Simulation summary

NiRu2Te6 in P-3 by DFT (r2SCAN) → volume 22.5 Å³/atom
PuS$_3$Y in Pnma, orthorhombic by hybrid DFT (HSE06) → computed least direct gap 1.21 eV
CuMgSi$_2$O$_6$ in C2/c by hybrid DFT (HSE06) → sizes of the largest moments within atomic spheres (Cu) 0.79 μB
Mo$_8$Ta in I4/mmm, tetragonal, at p = 6 GPa by EAM (force field) → volume 15.5 Å³/atom
Au$_3$SbSr$_2$ in Fmmm, orthorhombic by DFT (r2SCAN) → states at Fermi level with spin-orbit coupling 0.34 per eV per atom
PuPt in Cmcm by DFT (PBEsol) → net moment 2.69 μB/atom; vs expt.: saturation moment per atom = 0.11 μB (magnetisation)
GeIrTi in P$\bar{6}$2c, hexagonal, Ga dopant on a Ge site, substitution level 1/12 by r2SCAN+SOC (remark: doubtful: it includes the strain energy of another functional's geometry) → substitution energy -0.14 eV
BiPd$_2$Zn in P4/mmm, tetragonal by DFT (r2SCAN) → nearest neighbours (Pd–Zn) 2.65 Å, nearest neighbours (Pd–Bi) 3.06 Å
AsMgPSi in Cc, monoclinic, As on the P site, defect formation energy minimized over growth conditions by r2SCAN with HSE06 band edges → formation energy with Fermi level in mid gap 0.02 eV
BiRuSe in P2$_1$/c, monoclinic by DFT (r2SCAN) → rms displacement at 298 K (Bi, a) 0.067 Å, rms displacement at 298 K (Bi, b) 0.065 Å, rms displacement at 298 K (Bi, c) 0.067 Å, rms displacement at 298 K (Ru, a) 0.058 Å, rms displacement at 298 K (Ru, b) 0.058 Å, rms displacement at 298 K (Ru, c) 0.058 Å
Ba$_2$O$_6$SrW in C2/m, monoclinic by GW (G₀W₀@r2SCAN) → computed least direct gap 4.92 eV, quasiparticle weight at valence top 0.75, quasiparticle weight at conduction bottom 0.81, computed band gap with spin-orbit coupling 4.78 eV, computed least direct gap with spin-orbit coupling 4.90 eV
GaIr$_2$Y$_5$ in Fmmm, orthorhombic, Sn dopant on a Ga site, substitution level 1/4 by BEEF-vdW (remark: doubtful: it includes the strain energy of another functional's geometry) → substitution energy -0.48 eV
monoclinic zirconium dioxide in P2$_1$/c, monoclinic, complex formed by a Ga dopant on a Zr site and a Mg dopant on a Zr site by hybrid DFT (HSE06) (remark: the host may rearrange around Ga_Zr–Mg_Zr(0)) → binding energy (positive if they attract) (between neutral defects) 1.04 eV
HfTiW4 in F-43m by DFT (r2SCAN) → colour CIELAB (L*) 82, colour CIELAB (a*) -1, colour CIELAB (b*) 2, colour CIELAB (C*) 2
chalcopyrite cadmium tin arsenide by r2SCAN+rVV10 → thermal expansion at 300 K (a) 6.6 ppm/K, thermal expansion at 300 K (b) 6.6 ppm/K, thermal expansion at 300 K (c) 2.6 ppm/K; vs expt.: linear thermal expansion coefficient = 4.7 10⁻⁶/K (300 K), linear thermal expansion coefficient = 4.5 10⁻⁶/K (along c, 300 K)
Hf4MnRh3 in P4/mmm by DFT (r2SCAN) → volume 16.8 Å³/atom
TiVZr$_2$ in F$\bar{4}$3m, cubic by OFR2 (remark: doubtful) → energy of formation 0.15 eV/atom
Cl$_8$Co$_2$KPb in R$\bar{3}$, rhombohedral by r2SCAN+U+rVV10 → energy of formation -1.17 eV/atom
CmS$_2$Br$_2$ in C2/m, monoclinic by r2SCAN+rVV10 → sizes of spin moments (with spin-orbit coupling, Cm) 6.54 μB
AgK$_3$O$_2$Rb$_2$Te in Pmm2, orthorhombic by DFT (r2SCAN) (remark: doubtful) → hole mass (harmonic mean over directions) 2.093 m_e
AlPSi in P3m1, trigonal by HLE17 → computed band gap 2.16 eV
ScTiCo2 in Fm-3m by optPBE-vdW → net moment 0.23 μB/atom
SrV4O10 in Cm by r2SCAN+U and HSE06 (remark: signs depend on the cell's orientation) → piezoelectric strain coefficient (d11) 15.9 pC/N, piezoelectric strain coefficient (d12) -6.1 pC/N, piezoelectric strain coefficient (d13) -6.1 pC/N, piezoelectric strain coefficient (d15) 10.2 pC/N, piezoelectric strain coefficient (d24) 1.1 pC/N, piezoelectric strain coefficient (d26) -0.3 pC/N
Ge$_3$Ti$_5$ in P6$_3$/mcm, hexagonal, Na dopant on a Ti site (8-fold site), substitution level 1/20 by DFT (PBEsol) → density of states within about 0.4 eV of the Fermi level 0.764 states/eV per atom
As$_2$BaCu$_4$ in Cmmm, orthorhombic by DFT (r2SCAN) → mean Bader basin volume (Ba) 26.4 Å³, mean Bader basin volume (Cu) 13.5 Å³, mean Bader basin volume (As) 24.5 Å³
YAP (yttrium orthoaluminate), (121) slab by DFT (r2SCAN) → surface ionization energy 6.65 eV
AgLa$_3$Zn$_2$(103) surface in P4/mmm, tetragonal, top layer AgLa3Zn2, then AgLa3Zn2 by DFT (r2SCAN) → tensile surface stress averaged over directions 0.7 N/m
Ruddlesden-Popper HfO$_4$Sr$_2$, interstitial Hf, defect formation energy minimized over growth conditions by r2SCAN with HSE06 band edges (remark: further charges may be stable; The perfect crystal gains by a distortion that a defect or a carrier set off in another calculation, so it is probably unstable at 0 K, and these numbers are for the undistorted form) → formation energy with Fermi level at valence band top (charge +4) -11.33 eV, formation energy with Fermi level at valence band top (charge +3) -7.38 eV, formation energy with Fermi level at valence band top (charge +2) -3.52 eV
SrO in P63mc by DFT (PBEsol) → lowest optical phonon at the zone centre (negative if imaginary) 47.43 cm⁻¹, mean electronic relative permittivity 3.409, long-wavelength refractive index (mean over directions) 1.846, birefringence (extraordinary less ordinary index) 0.015; vs expt.: SrO (rock-salt, Fm-3m): refractive index = 1.88 (at 535 nm); SrO (rocksalt, Fm-3m): electronic permittivity = 3.46
GaInSSe$_2$ in R3m, rhombohedral by HSE06+D3 → lowest optical phonon at the zone centre (negative if imaginary) 35.31 cm⁻¹
In4GaP3As2 in R3m, +1.5% uniaxial strain along [11-20] by GFN1-xTB (tight binding) → volume 26.1 Å³/atom
perovskite cadmium titanium oxide(100) surface in Pnma, orthorhombic by DFT (r2SCAN) → surface ionization energy 6.60 eV